| Compound | Symmetry | System | Method | Remark | Result | measured |
|---|---|---|---|---|---|---|
| tetragonal Pt₃PdCa₂Sb₄ | P4̄m2 | - | r2SCAN meta-GGA | - | bandgap calculated with spin–orbit coupling (SOC) 0.00 eV | - |
| tetragonal GaCuSe₂ | P4₂/m | - | GGA-PBEsol | - | cell volume per atom 26.1 Å3/atom | GaCuSe2 (I-42d): volume = 21.76 Å³/atom (293 K, diffraction) |
| triclinic In₂ZnSe₂S₂ | P1 | Se vacancy, site 1a at 0.92 0.86 0.27 | r²SCAN+rVV10 with HSE06 band edges | - | ZPL position for electron capture by a center of charge +2 1.27 eV; reorganisation energy λ for electron capture by a centre of charge +2 1.24 eV; ⟨ħω⟩ (e⁻ capture, initial q = +2) 12 meV; lower bound on the Huang–Rhys factor S for electron capture in charge state +2 104.9; classical energy barrier to non-radiative electron capture by the defect in charge state +2 0.00 eV | - |
| TiNb2CN2 | I4/mmm | - | GGA-PBEsol | - | lowest zone-centre optic mode frequency (negative when imaginary) 137.7 cm^-1 | - |
| monoclinic NbBaCsS₄ | P2₁/m | - | r²SCAN+rVV10 | - | bulk-to-shear modulus ratio 2.16; longitudinal speed of sound 2.27 km s⁻¹; transverse sound velocity 1.21 km s⁻¹; average sound velocity 1.36 km s⁻¹; Debye temperature 127 K; minimum lattice thermal conductivity κ_min 0.26 W/(m K) | - |
| tetragonal MnTi₅ | P4/mmm | - | r2SCAN meta-GGA | - | largest local spin moment inside an integration sphere 0.79 μ_B | - |
| hexagonal HfS | P6₃/mmc | - | r2SCAN meta-GGA | - | length of lattice vector a 3.331 Å; unit-cell parameter c 7.059 Å; ρ_calc 10.31 g/cc; mean nearest-neighbour (NN) spacing 2.610 Å; mean separation ⟨d⟩ between sulfur and its 6 closest neighbors 2.610 Å | - |
| BiMgInBr6 | P-31c | - | r²SCAN+rVV10 | - | occupation n_6s per Bi atom 2.0; band center ε_6s − E_VBM of occupied Bi states -10.23 eV; occupation n_6p per Bi atom 2.0; occupation n_5s per In atom 1.9; band center ε_5s − E_VBM of occupied In states -2.19 eV; occupation n_5p per In atom 0.8 | - |
| tetragonal Pa₂TlS₅ | I4/mcm | - | r²SCAN+rVV10 | - | magnetic moment on the protactinium atom 0.40 μ_B | - |
| CaMg2N2 | P-3m1 | bands: r2scan, direction: fastest, kelvin: 300, field: 300, length: 50 | Monte Carlo on r²SCAN's valleys | - | maximum electron drift velocity 1.60 10⁷ cm/s; field strength at which the electron drift velocity rises to 90% of its maximum 460 kV/cm; drift velocity of electrons in an electric field of 300 kV/cm 1.31 10⁷ cm/s; ensemble-averaged electron energy at a field strength of 300 kV/cm 0.221 eV; average electron transit velocity for the first 50 nm traveled in a 300 kV/cm field 1.59 10⁷ cm/s; electron drift mobility in the field direction from Monte Carlo simulation 290 cm² V⁻¹ s⁻¹ | - |
| tetragonal GaPd₄Mg₅ | P4/mmm | - | r2SCAN meta-GGA | - | product of resistivity and electron mean free path along the least favourable axis 15.3 ×10⁻¹⁶ Ω m² | - |
| ScCl₃(0001) on a NaBiO₃(0001) substrate | - | - | r²SCAN+rVV10 with HSE06 band edges | - | valence-band offset (ScCl₃ minus NaBiO₃) -1.65 eV; conduction-band offset (ScCl₃ minus NaBiO₃) 0.866 eV | - |
| rhombohedral Np₃PtK₂O₁₂ | R3̄m | - | r²SCAN+U | - | spontaneous magnetization 0.037 T | - |
| cubic Al₃GaP₄ | P4̄3m | holes | r²SCAN+SOC | - | absolute Seebeck coefficient S(T = 300 K) at doping level N = 1e+18 cm⁻³ 579 uV/K; absolute Seebeck coefficient S(T = 300 K) at doping level N = 1e+19 cm⁻³ 383 uV/K; absolute Seebeck coefficient S(T = 300 K) at doping level N = 1e+20 cm⁻³ 198 uV/K; absolute Seebeck coefficient S(T = 300 K) at doping level N = 1e+21 cm⁻³ 60 uV/K | - |
| tetragonal Zn₄AgPt₃Ba₂ | P4̄m2 | - | r2SCAN meta-GGA | - | G-modulus 21.8 GPa; Young modulus 60.0 GPa; ν 0.38; ρ_calc 9.64 g/cc; bulk modulus of elasticity 80.7 GPa; universal anisotropy index (5G_V/G_R + K_V/K_R − 6) 0.84 | - |
| amorphous silicon lanthanum strontium scandium oxynitride (La/(Si+La+Sr+Sc) = 0.14, Sr/(Si+La+Sr+Sc) = 0.14, Sc/(Si+La+Sr+Sc) = 0.05, N/(N+O) = 0.22) | - | - | r2SCAN meta-GGA | a learned potential made the glass | formation energy -2.675 eV atom⁻¹ | - |